Computed values

At the r2SCAN level, Ag5LaS4 (C2/m) shows a formation energy of -0.68 eV per atom. At the HSE06 level, SnGe7Pb4 (P3m1) shows a formation energy of 0.26 eV per atom. At the PET-MAD-S 1.6 (machine-learned potential) level, Sr3BN3 (P4/mmm) shows a formation energy of -1.16 eV per atom. In the lab, CuLiO (I4/mmm) shows a formation enthalpy of -391.9 kJ/mol (powder, 298 K, oxide melt drop solution calorimetry). According to r2SCAN, CuLiO (I4_1/acd) has a formation energy of -1.24 eV per atom. At the r2SCAN level, BiBaSe3 (C2/m) shows a formation energy of -1.12 eV per atom. At the LDA level, CuPt2Zr (I4/mmm) (remark: doubtful: it includes the strain energy of another functional's geometry) shows a formation energy of -0.83 eV per atom. According to PBE, ZnCo2O4 (Fd-3m) has a formation energy of -1.20 eV per atom. At the r2SCAN level, Mn2ZnB2 (Cmmm) shows a formation energy of -0.27 eV per atom. According to LDA, Ni3PtCo2 (P3m1) (remark: doubtful: it includes the strain energy of another functional's geometry) has a formation energy of 0.08 eV per atom. According to rVV10, SnTiS2Te2 (P3m1) has a formation energy of -0.57 eV per atom. According to r²SCAN+rVV10, Bi2LaK3S6 (C2/m) has a formation energy of -1.37 eV per atom. According to PBEsol, CoRh3Bi4P4 (P1) has a formation energy of -0.41 eV per atom. According to r2SCAN, FeTaSi (Pnma) has a formation energy of -0.53 eV per atom. At the MACE-MPA-0 (machine-learned potential) level, HfZn3 (Pm-3m) shows a formation energy of -0.21 eV per atom. At the r2SCAN level, NaLaN4H8 (Cc) shows a formation energy of -0.57 eV per atom. According to r2SCAN, Ba3Fe2O5Te (P4/mmm) has a formation energy of -2.27 eV per atom. At the r²SCAN+U level, V2TaMgO6 (P1) shows a formation energy of -2.81 eV per atom. At the PBEsol level, Si3Ge2Sn (P3m1) shows a formation energy of 0.09 eV per atom. According to r2SCAN, MnTbO3 (Pnma) has a formation energy of -3.05 eV per atom. According to r2SCAN, Co3Mn (P4/mmm) has a formation energy of -0.12 eV per atom. At the r2SCAN level, CuYSrS3 (P2_1/m) shows a formation energy of -1.93 eV per atom. At the r2SCAN level, CuGdO3 (Pnma) shows a formation energy of -2.21 eV per atom. According to HSE06, MoNb4 (R-3m) has a formation energy of -0.06 eV per atom. At the r2SCAN level, La2Pt3 (Fdd2) shows a formation energy of -1.16 eV per atom.